SrAu4Bi4 (space group I4/m) | DFT-PBEsol | elastic constant C33: 103.3 GPa | elastic constant C44: 9.84 GPa | Poisson's ratio (Hill average): 0.399 | longitudinal speed of sound in a polycrystal: 2.424 km/s | transverse speed of sound in a polycrystal: 0.992 km/s | elastic Debye temperature: 112.2 K
KNbO$_3$ (space group Pm-3m) | r2SCAN+D3 | elastic constant C33: 436 GPa | elastic constant C44: 102 GPa | elastic constant C66: 102 GPa; vs experimental value: C44 90 GPa (cubic perovskite)
chalcopyrite CuInSe2 (space group I-42d) | vdW-DF2 | elastic constant C33: 56.7 GPa | elastic constant C44: 25.1 GPa | elastic constant C66: 25.3 GPa
ZrRh$_2$ (space group P6$_3$/mmc) | DFT-PBEsol | elastic constant C33: 374.5 GPa | elastic constant C44: 38.98 GPa | Drude plasma energy (mean over directions): 3.584 eV | Drude plasma energy (in the basal plane): 3.151 eV | Drude plasma energy (along c): 4.322 eV | resistivity times mean free path, ρλ (mean over directions): 16.10 10⁻¹⁶ Ω m²
defect stannite HgIn$_2$Te$_4$ | r2SCAN+D4 | elastic constant C33: 38.9 GPa | elastic constant C44: 18.7 GPa | elastic constant C66: 25.7 GPa; vs experimental value: C33 44.7 GPa (defect stannite, single crystal, ultrasonic pulse superposition), C44 21.4 GPa (defect stannite, single crystal, 77 K or room temperature, ultrasonic pulse superposition), C66 24.1 GPa (defect stannite, single crystal, 77 K, ultrasonic)
CdZn$_5$S$_5$Se (space group P3m1) | DFT-r2SCAN | elastic constant C33: 143.6 GPa | elastic constant C44: 24.73 GPa | Poisson's ratio (Hill average): 0.317 | longitudinal speed of sound in a polycrystal: 5.007 km/s | transverse speed of sound in a polycrystal: 2.592 km/s | elastic Debye temperature: 313.6 K
LiGeSb (space group P63mc) | DFT-PBEsol | elastic constant C33: 22.17 GPa | elastic constant C44: 14.39 GPa | Poisson's ratio (Hill average): 0.272 | longitudinal speed of sound in a polycrystal: 3.159 km/s | transverse speed of sound in a polycrystal: 1.768 km/s | elastic Debye temperature: 205.9 K
Hf$_2$Zr$_2$C$_3$O (space group R-3m), at 15 GPa | DFT-r2SCAN | elastic constant C33: 479.0 GPa | elastic constant C44: 202.8 GPa | Poisson's ratio (Hill average): 0.232 | longitudinal speed of sound in a polycrystal: 7.213 km/s | transverse speed of sound in a polycrystal: 4.261 km/s | elastic Debye temperature: 616.0 K
brucite Mg(OH)2 (space group P-3m1) | r2SCAN+D4 | elastic constant C33: 73.5 GPa | elastic constant C44: 30.2 GPa | elastic constant C66: 63.2 GPa; vs experimental value: C33 46.3 GPa (brucite, trigonal, single crystal, 300 K, Brillouin scattering), C44 21.7 GPa (brucite, trigonal, single crystal, 300 K, Brillouin scattering)
Mo2N (space group I41/amd) | PBE+D3 | elastic constant C33: 413 GPa | elastic constant C44: 54.6 GPa | elastic constant C66: 157 GPa
WNbCSn (space group P-3m1) | DFT-PBEsol | elastic constant C33: 306.3 GPa | elastic constant C44: 83.26 GPa | Poisson's ratio (Hill average): 0.329 | longitudinal speed of sound in a polycrystal: 5.119 km/s | transverse speed of sound in a polycrystal: 2.583 km/s | elastic Debye temperature: 349.4 K
Sr$_5$Ag (space group P4/mmm) | DFT (LDA) | elastic constant C33: 35.32 GPa | elastic constant C44: 18.84 GPa | Poisson's ratio (Hill average): 0.305 | longitudinal speed of sound in a polycrystal: 3.208 km/s | transverse speed of sound in a polycrystal: 1.698 km/s | elastic Debye temperature: 166.2 K
zinc-blende BP (space group F-43m) | rev-vdW-DF2 | elastic constant C33: 340 GPa | elastic constant C44: 185 GPa | elastic constant C66: 185 GPa; vs experimental value: C44 160 GPa (293 K)
MgAgAs-type ErPdSb | DFT (LDA) | elastic constant C33: 177 GPa | elastic constant C44: 57.3 GPa | elastic constant C66: 57.3 GPa
Mg3NbIr4 (space group P4/mmm) | DFT-PBEsol | elastic constant C33: 262.4 GPa | elastic constant C44: 112.2 GPa | Poisson's ratio (Hill average): 0.281 | longitudinal speed of sound in a polycrystal: 4.916 km/s | transverse speed of sound in a polycrystal: 2.711 km/s | elastic Debye temperature: 365.8 K
Ta$_2$VC$_3$ (space group P4/mmm) | DFT-PBEsol | elastic constant C33: 710.7 GPa | elastic constant C44: 178.6 GPa | Poisson's ratio (Hill average): 0.225 | longitudinal speed of sound in a polycrystal: 7.233 km/s | transverse speed of sound in a polycrystal: 4.311 km/s | elastic Debye temperature: 652.0 K